Computed values

[r²SCAN+rVV10] Ba2GeS4 [P21/m]: bulk modulus = 35 GPa
[r²SCAN with HSE06's shift] amorphous Sb9Ge6S79Se6 (remark: a learned potential made the glass; this method failed a lab check: Tauc gap, between like materials): calculated Tauc gap = 1.992 eV
[r²SCAN] ScZr2Rh [P4mm]: mean Bader charge (Sc) = 1.33 e, mean Bader charge (Zr) = 0.29 e, mean Bader charge (Rh) = -1.92 e
[GGA-PBEsol] BaSrAsI [R3m], biaxially strained by -0.8% in the (11-20) plane: lowest optical phonon at the zone centre (negative if imaginary) = 58.66 cm⁻¹
[PET-MAD-S 1.6 (machine-learned potential)] Y4AsSb2Se [P2/m] (remark: without LO-TO splitting): highest zone-center phonon frequency = 178 cm-1
[GGA-PBEsol] V2RhPt [P4/mmm]: density of states within about 0.4 eV of the Fermi level = 0.887 states/eV per atom
[r²SCAN] Y2OSe2 [Ibam]: bulk modulus = 86 GPa
[DD-RSH-CAM] Ba5Si2N6 [P212121], K replacing Ba, Wyckoff position 4a (0.17, 0.74, 0.23) (remark: further charges may be stable): transition level above valence band (0/-1) = 0.95 eV, transition level below conduction band (0/-1) = 1.88 eV
[r²SCAN+rVV10] AuZn(100) (Pm-3m) on top of Os(10-10) (P63/mmc): work of separation = 3.86 J/m², shortest distance across = 2.60 Å, contact potential = -0.67 eV
[HSE] HfMnO4 [P2/c], (010) surface plane, 5.1 Å thick (remark: not the ground state): surface ionization energy = 8.39 eV
[HSE] rhombohedral Bi2Te3 [R-3m], Bi 4f7/2 core level: binding energy from the valence band top = 156.14 eV
[r²SCAN+rVV10] amorphous Hf42Al40Zr18 oxide (remark: a learned potential made the glass): density = 6.667 g/cm³, Young's modulus = 148.076 GPa, mean coordination of the cations = 5.791, mean bond length = 2.022 Å, formation energy = -3.532 eV/atom
[r²SCAN+rVV10] Ir(111) on a TiO2(110) (brookite type) substrate (remark: this method failed a lab check: a work of adhesion's change between two substrates): work of separation = 0.910 J/m², work of adhesion (at most twice the metal's surface energy) = 0.906 J/m², contact angle = 133 degrees
[r²SCAN+rVV10] LiTlHgF4 [P21/m]: mean electron effective mass = 0.76 m_e
[r²SCAN] chalcopyrite silver thiogallate: elastic constant C13 = 60.92 GPa, elastic constant C33 = 80.16 GPa, elastic constant C44 = 21.90 GPa, Poisson's ratio (Hill average) = 0.375, longitudinal speed of sound in a polycrystal = 4.531 km/s, transverse speed of sound in a polycrystal = 2.024 km/s; vs measured: C13 59.2 GPa (tetragonal, single crystal, 298 K), C33 75.1 GPa (chalcopyrite), C44 24.1 GPa (tetragonal, single crystal, 298 K), Poisson's ratio 0.37
[r²SCAN] PrAg2Ge2 [I4/mmm], neutral Pr vacancy, Pr-rich: unrelaxed formation energy = 4.17 eV, change of net moment without 4f moments = 0.0 μB
[r²SCAN] Zr2Rh5As [Pbam]: states at the Fermi level per eV per atom of its element (Zr 4d) = 0.011, states at the Fermi level per eV per atom of its element (Rh 4d) = 0.065, states at the Fermi level per eV per atom of its element (As 4s) = 0.002, states at the Fermi level per eV per atom of its element (As 4p) = 0.016
[r²SCAN+U+rVV10] TlNiRhCl6 [P312]: mean electron effective mass = 2.30 m_e
[r²SCAN+rVV10] Pm-3m FeNi3(110) on F-43m SiC(110) (remark: this method failed a lab check: work of separation): work of separation = 3.63 J/m²
[r²SCAN] SrPd9Ga3 [C2/m]: formation energy = -0.56 eV/atom
[r²SCAN] La2NbO5 [C2/m]: formation energy = -3.43 eV/atom
[r²SCAN+rVV10] Sr5SnSe6 [C2/m]: nearest neighbours (Sn–Se) = 3.08 Å, nearest neighbours (Sr–Se) = 3.10 Å
[r²SCAN] MgAg2Ga [Fm-3m]: colour CIELAB (L*) = 82, colour CIELAB (a*) = -2, colour CIELAB (b*) = -4, colour CIELAB (C*) = 5
[r²SCAN+rVV10] Sr2ZnO2IBr [I4mm]: quadrupole coupling size (O) = 3.80 MHz, highest NQR line (O) = 1.10 MHz, field gradient Vzz (I) = 9.16 ×10²¹ V/m², field gradient's asymmetry (I) = 0.00, quadrupole coupling size (I) = 152 MHz, highest NQR line (I) = 45.7 MHz